Computed values

Task: estimate the r2SCAN+U result for SrMnCl6 (R3).
Answer: volume 26.3 A^3/atom

Task: estimate the DFT-PBE result for BaNiSn3 (I4mm).
Answer: volume 26.2 A^3/atom

Q: What does r2SCAN+U give for FeHf(PO4)2 (C2/m)?
A: The volume is 12.1 A^3/atom.

Task: estimate the DFT-PBE result for CaB6 (Pm-3m).
Answer: volume 10.2 A^3/atom
When CaB6 (Pm-3m) is measured, the volume is 10.21 Å³/atom (diffraction).

Task: estimate the DFT-r2SCAN result for KAl(OH)4 (I41/a).
Answer: volume 11.1 A^3/atom

Task: estimate the DFT-r2SCAN result for ScNi2Ge (R-3m).
Answer: volume 13.6 A^3/atom

Task: estimate the DFT-r2SCAN result for Th2HfO6 (P-3m1).
Answer: volume 13.4 A^3/atom

Task: estimate the DFT-PBEsol result for Nb6GaSn (Pm-3).
Answer: volume 17.5 A^3/atom

Q: What does PET-OMAD-S (machine-learned potential) give for MnP-type PdSi (Pnma)?
A: The volume is 14.5 A^3/atom.
When PdSi (Pnma) is measured, the volume is 14.65 Å³/atom (diffraction).

Q: What does DFT-r2SCAN give for LaCu2 (P6/mmm) (at 5 GPa)?
A: The volume is 19.3 A^3/atom.
In experiments on LaCu2 (P6/mmm) at ambient pressure, the volume is 20.81 Å³/atom (diffraction).

Q: What does r2SCAN+rVV10 give for Tl2Cu3O2(SO4)2 (P-1)?
A: The volume is 15.3 A^3/atom.

Q: What does DFT-r2SCAN give for TiCuBe (Imma)?
A: The volume is 12.2 A^3/atom.

Q: What does PBE+D3(BJ) give for fluorite-type SrF2 (-1.2% (110) biaxial strain)?
A: The volume is 16.5 A^3/atom.
In experiments on unstrained SrF2 (Fm-3m), the volume is 15.54 Å³/atom (diffraction).

Q: What does DFT-r2SCAN give for B2O3 (Fdd2)?
A: The volume is 10.7 A^3/atom.
Experiment gives B2O3 (P3121) a volume of 9.05 Å³/atom (diffraction).

Task: estimate the rev-vdW-DF2 result for MgIn2Se4 (R-3m).
Answer: volume 27.6 A^3/atom

Task: estimate the PET-MAD-S 1.6 (machine-learned potential) result for cubic perovskite KTaO3 (+1.5% (001) biaxial strain).
Answer: volume 13.1 A^3/atom
In experiments on unstrained KTaO3 (Pm-3m), the volume is 12.69 Å³/atom (298 K, diffraction).

Q: What does r2SCAN+U give for trevorite (NiFe2O4)?
A: The volume is 10.8 A^3/atom.

Task: estimate the DFT-r2SCAN result for Ni3N (P6322).
Answer: volume 9.6 A^3/atom

Q: What does DFT-PBE give for Ti3AlN (P63/mmc)?
A: The volume is 14.2 A^3/atom.

Q: What does DFT-r2SCAN give for KPtTl (P21/m) (non-spin-polarized)?
A: The volume is 30.1 A^3/atom.

Q: What does DFT-r2SCAN give for Th2Pd2Sn (P4/mbm)?
A: The volume is 24.0 A^3/atom.

Task: estimate the DFT-PBE result for rhombohedral BaTiO3 (R3m) (-3% uniaxial strain along [0001]).
Answer: volume 13.1 A^3/atom
When unstrained BaTiO3 (R3m) is measured, the volume is 12.83 Å³/atom (diffraction).

Q: What does DFT-PBE give for LaLuS2 (P4/mmm)?
A: The volume is 22.8 A^3/atom.

Task: estimate the r2SCAN+D3(BJ) result for BiSbS3 (C2/m).
Answer: volume 25.8 A^3/atom

Q: What does MACE-MPA-0 (machine-learned potential) give for hexagonal WC (P-6m2) (-1.2% uniaxial strain along [0001])?
A: The volume is 10.2 A^3/atom.
In experiments on unstrained WC (P-6m2), the volume is 10.38 Å³/atom (300 K, diffraction).

Q: What does r2SCAN+rVV10 give for CsAg3S2 (P-3m1)?
A: The volume is 29.0 A^3/atom.
As measured, CsAg3S2 (C2/m) has a volume of 24.09 Å³/atom (diffraction).

Task: estimate the DFT-r2SCAN result for W2Ge3 (I4/mmm).
Answer: volume 15.1 A^3/atom

Q: What does DFT-r2SCAN give for LiF (under uniaxial strain of +1.5% in the [001] direction)?
A: The volume is 8.0 A^3/atom.
Measurements on unstrained LiF (Fm-3m) find a volume of 8.17 Å³/atom (diffraction).

Task: estimate the r2SCAN+D3 result for Lu2OH2I2 (R3m).
Answer: volume 18.8 A^3/atom

Task: estimate the r2SCAN+rVV10 result for Cs2SbCl6 (Fm-3m) (non-spin-polarized).
Answer: volume 30.3 A^3/atom

Q: What does DFT-PBE give for Ti4CdZn (P4/mmm)?
A: The volume is 17.4 A^3/atom.

Task: estimate the DFT-r2SCAN result for SmCu2O4 (C2/c).
Answer: volume 11.3 A^3/atom